Calculated properties

At the r2SCAN level, tetragonal GaMnCu₂Se₄ (space group I-42m, No. 121) shows an E_above_hull of 12 meV/atom, a cohesive energy per atom of 3.57 eV atom⁻¹, a DOS at the Fermi level of 0.40 per eV per atom, an unrenormalized Sommerfeld coefficient γ0 of 7.44 mJ/(mol K²) and a D_calc of 5.34 g/cm^3.

At the r2SCAN level, tetragonal MgLu₂Ge₂ (space group P4/mbm, No. 127) shows an E_above_hull of 0.0 meV/atom, a cohesive energy per atom of 4.41 eV atom⁻¹, a DOS at the Fermi level of 0.24 per eV per atom, an unrenormalized Sommerfeld coefficient γ0 of 2.80 mJ/(mol K²) and a D_calc of 8.27 g/cm^3.

According to r2SCAN, tetragonal RhRu₂YC (space group P4/mmm, No. 123) has an E_above_hull of 40 meV/atom, a cohesive energy per atom of 6.28 eV atom⁻¹, a DOS at the Fermi level of 0.44 per eV per atom, an unrenormalized Sommerfeld coefficient γ0 of 5.15 mJ/(mol K²) and a D_calc of 9.51 g/cm^3.

According to r²SCAN+rVV10, Bi3Te4 (space group Cmmm) has an E_above_hull of 75 meV/atom, a cohesive energy per atom of 2.70 eV atom⁻¹, a DOS at the Fermi level of 0.41 per eV per atom, an unrenormalized Sommerfeld coefficient γ0 of 6.72 mJ/(mol K²), a D_calc of 7.56 g/cm^3 and a ΔEf with SOC of -0.141 eV atom⁻¹.

According to r2SCAN, tetragonal SnRhZr₁₀Sb₄ (space group I422, No. 97) has an E_above_hull of 24 meV/atom, a cohesive energy per atom of 5.48 eV atom⁻¹, a DOS at the Fermi level of 0.72 per eV per atom, an unrenormalized Sommerfeld coefficient γ0 of 27.0 mJ/(mol K²), a D_calc of 7.72 g/cm^3 and a ΔEf with SOC of -0.747 eV atom⁻¹.

According to r2SCAN, hexagonal MnZr₆Se₂ (space group P-62m, No. 189) has an E_above_hull of 46 meV/atom, a cohesive energy per atom of 5.40 eV atom⁻¹, a DOS at the Fermi level of 0.63 per eV per atom, an unrenormalized Sommerfeld coefficient γ0 of 13.32 mJ/(mol K²) and a D_calc of 7.11 g/cm^3.

At the r2SCAN level, CrNi15Cu4 (space group P4/mmm) shows an E_above_hull of 47 meV/atom, a cohesive energy per atom of 4.40 eV atom⁻¹, a DOS at the Fermi level of 0.89 per eV per atom, an unrenormalized Sommerfeld coefficient γ0 of 41.8 mJ/(mol K²) and a D_calc of 9.17 g/cm^3.

At the r2SCAN level, tetragonal RuW₃V₂ (space group I4₁/amd, No. 141) shows an E_above_hull of 89 meV/atom, a cohesive energy per atom of 6.69 eV atom⁻¹, a DOS at the Fermi level of 0.64 per eV per atom, an unrenormalized Sommerfeld coefficient γ0 of 9.00 mJ/(mol K²), a D_calc of 14.24 g/cm^3 and a ΔEf with SOC of -0.087 eV atom⁻¹.

According to r2SCAN, Mg4NiGa (space group I4/mcm) has an E_above_hull of 87 meV/atom, a cohesive energy per atom of 2.49 eV atom⁻¹, a DOS at the Fermi level of 0.37 per eV per atom, an unrenormalized Sommerfeld coefficient γ0 of 5.28 mJ/(mol K²) and a D_calc of 3.34 g/cm^3.

At the r2SCAN level, tetragonal InAg₉Mg₂ (space group P4/mmm, No. 123) shows an E_above_hull of 5 meV/atom, a cohesive energy per atom of 2.74 eV atom⁻¹, a DOS at the Fermi level of 0.24 per eV per atom, an unrenormalized Sommerfeld coefficient γ0 of 6.7 mJ/(mol K²) and a D_calc of 8.83 g/cm^3.

At the r2SCAN level, HfCu4Ag (space group F-43m) shows an E_above_hull of 0.0 meV/atom, a cohesive energy per atom of 4.29 eV atom⁻¹, a DOS at the Fermi level of 0.58 per eV per atom, an unrenormalized Sommerfeld coefficient γ0 of 8.16 mJ/(mol K²), a D_calc of 10.92 g/cm^3 and a ΔEf with SOC of -0.151 eV atom⁻¹.

At the r2SCAN level, Gd3CO2 (space group Immm) shows an E_above_hull of 0.0 meV/atom, a cohesive energy per atom of 6.50 eV atom⁻¹, a DOS at the Fermi level of 0.19 per eV per atom, an unrenormalized Sommerfeld coefficient γ0 of 2.64 mJ/(mol K²) and a D_calc of 9.26 g/cm^3.

According to r2SCAN, LaCeMg2Hg4 (space group R-3m) has an E_above_hull of 0.0 meV/atom, a cohesive energy per atom of 2.17 eV atom⁻¹, a DOS at the Fermi level of 0.48 per eV per atom, an unrenormalized Sommerfeld coefficient γ0 of 9.04 mJ/(mol K²), a D_calc of 9.42 g/cm^3 and a ΔEf with SOC of -0.576 eV atom⁻¹.

At the r²SCAN+rVV10 level, Rb3Th2PuSe6 (space group C2/m) shows an E_above_hull of 30 meV/atom, a cohesive energy per atom of 4.73 eV atom⁻¹, a DOS at the Fermi level of 0.30 per eV per atom, an unrenormalized Sommerfeld coefficient γ0 of 8.4 mJ/(mol K²), a D_calc of 6.26 g/cm^3 and a ΔEf with SOC of -1.791 eV atom⁻¹.

In experiments on IrSi (Pnma), the density is 13.067 g/cm³ (MnP type, X-ray density) and the formation enthalpy is -128.8 kJ/mol (powder, high-temperature direct synthesis calorimetry). At the r2SCAN level, MnP-type iridium monosilicide (IrSi) shows an E_above_hull of 0.0 meV/atom, a cohesive energy per atom of 6.63 eV atom⁻¹, a DOS at the Fermi level of 0.35 per eV per atom, an unrenormalized Sommerfeld coefficient γ0 of 1.64 mJ/(mol K²), a D_calc of 12.95 g/cm^3 and a ΔEf with SOC of -0.706 eV atom⁻¹.

At the r2SCAN level, orthorhombic Pd₁₀YBa (space group Pmmm, No. 47) shows an E_above_hull of 36 meV/atom, a cohesive energy per atom of 4.37 eV atom⁻¹, a DOS at the Fermi level of 0.93 per eV per atom, an unrenormalized Sommerfeld coefficient γ0 of 26.3 mJ/(mol K²) and a D_calc of 9.63 g/cm^3.

At the r2SCAN level, monoclinic Ir₆Rh₃Fe (space group P2₁/m, No. 11) shows an E_above_hull of 30 meV/atom, a cohesive energy per atom of 6.41 eV atom⁻¹, a DOS at the Fermi level of 0.95 per eV per atom, an unrenormalized Sommerfeld coefficient γ0 of 22.4 mJ/(mol K²), a D_calc of 18.17 g/cm^3 and a ΔEf with SOC of -0.048 eV atom⁻¹.

At the r2SCAN level, monoclinic Ga₃Nb₂Ti₄C₃ (space group C2/c, No. 15) shows an E_above_hull of 2 meV/atom, a cohesive energy per atom of 6.04 eV atom⁻¹, a DOS at the Fermi level of 0.38 per eV per atom, an unrenormalized Sommerfeld coefficient γ0 of 10.8 mJ/(mol K²) and a D_calc of 6.23 g/cm^3.

According to r2SCAN, orthorhombic AuNiF (space group Cmc2₁, No. 36) has an E_above_hull of 277 meV/atom, a cohesive energy per atom of 3.84 eV atom⁻¹, a DOS at the Fermi level of 0.31 per eV per atom, an unrenormalized Sommerfeld coefficient γ0 of 2.22 mJ/(mol K²), a D_calc of 10.33 g/cm^3 and a ΔEf with SOC of -0.852 eV atom⁻¹.

At the r2SCAN level, Sc5PSe4 (space group I4/m) shows an E_above_hull of 13 meV/atom, a cohesive energy per atom of 5.20 eV atom⁻¹, a DOS at the Fermi level of 0.51 per eV per atom, an unrenormalized Sommerfeld coefficient γ0 of 12.1 mJ/(mol K²) and a D_calc of 4.71 g/cm^3.

According to r2SCAN, rhombohedral Ag₂SrNa₂As₂ (space group R-3m, No. 166) has an E_above_hull of 32 meV/atom, a cohesive energy per atom of 2.84 eV atom⁻¹, a DOS at the Fermi level of 0.005 per eV per atom, an unrenormalized Sommerfeld coefficient γ0 of 0.084 mJ/(mol K²) and a D_calc of 5.16 g/cm^3.

According to r2SCAN, Mg5HfIn6 (space group Immm) has an E_above_hull of 27 meV/atom, a cohesive energy per atom of 2.58 eV atom⁻¹, a DOS at the Fermi level of 0.40 per eV per atom, an unrenormalized Sommerfeld coefficient γ0 of 11.4 mJ/(mol K²), a D_calc of 6.19 g/cm^3 and a ΔEf with SOC of -0.144 eV atom⁻¹.

At the r2SCAN level, orthorhombic AlGa₂Cu₂ (space group Pmmn, No. 59) shows an E_above_hull of 35 meV/atom, a cohesive energy per atom of 3.53 eV atom⁻¹, a DOS at the Fermi level of 0.20 per eV per atom, an unrenormalized Sommerfeld coefficient γ0 of 2.40 mJ/(mol K²) and a D_calc of 6.66 g/cm^3.

At the r2SCAN level, Sc3Ni8In (space group R3m) shows an E_above_hull of 0.0 meV/atom, a cohesive energy per atom of 4.75 eV atom⁻¹, a DOS at the Fermi level of 0.81 per eV per atom, an unrenormalized Sommerfeld coefficient γ0 of 22.8 mJ/(mol K²) and a D_calc of 7.45 g/cm^3.

According to r²SCAN+rVV10, monoclinic YLaCa₂Se₄ (space group P2/m, No. 10) has an E_above_hull of 46 meV/atom, a cohesive energy per atom of 5.18 eV atom⁻¹, a DOS at the Fermi level of 0.40 per eV per atom, an unrenormalized Sommerfeld coefficient γ0 of 7.44 mJ/(mol K²) and a D_calc of 5.04 g/cm^3.

At the r2SCAN level, tetragonal MnZrHf₂ (space group P4/mmm, No. 123) shows an E_above_hull of 102 meV/atom, a cohesive energy per atom of 5.39 eV atom⁻¹, a DOS at the Fermi level of 0.97 per eV per atom, an unrenormalized Sommerfeld coefficient γ0 of 9.12 mJ/(mol K²), a D_calc of 10.16 g/cm^3 and a ΔEf with SOC of 0.013 eV atom⁻¹.

According to r2SCAN, orthorhombic ordered CuTe₀.₂₅S₀.₇₅ (space group Pmn2₁, No. 31) has an E_above_hull of 36 meV/atom, a cohesive energy per atom of 3.54 eV atom⁻¹, a DOS at the Fermi level of 0.69 per eV per atom, an unrenormalized Sommerfeld coefficient γ0 of 3.24 mJ/(mol K²), a D_calc of 5.26 g/cm^3 and a ΔEf with SOC of -0.210 eV atom⁻¹.

At the r2SCAN level, Ba2Cu4Sb3As (space group P-4m2) shows an E_above_hull of 16 meV/atom, a cohesive energy per atom of 3.57 eV atom⁻¹, a DOS at the Fermi level of 0.34 per eV per atom, an unrenormalized Sommerfeld coefficient γ0 of 8.1 mJ/(mol K²), a D_calc of 7.07 g/cm^3 and a ΔEf with SOC of -0.551 eV atom⁻¹.

According to r2SCAN, cubic Ru₆W₂B (space group Fm-3m, No. 225) has an E_above_hull of 20 meV/atom, a cohesive energy per atom of 6.76 eV atom⁻¹, a DOS at the Fermi level of 0.38 per eV per atom, an unrenormalized Sommerfeld coefficient γ0 of 8.10 mJ/(mol K²), a D_calc of 13.65 g/cm^3 and a ΔEf with SOC of -0.102 eV atom⁻¹.

At the r²SCAN+rVV10 level, orthorhombic YAsTe (space group Pnma, No. 62) shows an E_above_hull of 36 meV/atom, a cohesive energy per atom of 4.66 eV atom⁻¹, a DOS at the Fermi level of 0.18 per eV per atom, an unrenormalized Sommerfeld coefficient γ0 of 1.26 mJ/(mol K²), a D_calc of 6.39 g/cm^3 and a ΔEf with SOC of -1.350 eV atom⁻¹.

At the r2SCAN level, orthorhombic InPd₂Si (space group Pmmn, No. 59) shows an E_above_hull of 49 meV/atom, a cohesive energy per atom of 4.35 eV atom⁻¹, a DOS at the Fermi level of 0.28 per eV per atom, an unrenormalized Sommerfeld coefficient γ0 of 2.64 mJ/(mol K²) and a D_calc of 8.46 g/cm^3.

At the r2SCAN level, orthorhombic BiPd₂ (space group Cmcm, No. 63) shows an E_above_hull of 38 meV/atom, a cohesive energy per atom of 3.72 eV atom⁻¹, a DOS at the Fermi level of 0.50 per eV per atom, an unrenormalized Sommerfeld coefficient γ0 of 3.51 mJ/(mol K²), a D_calc of 12.53 g/cm^3 and a ΔEf with SOC of -0.164 eV atom⁻¹.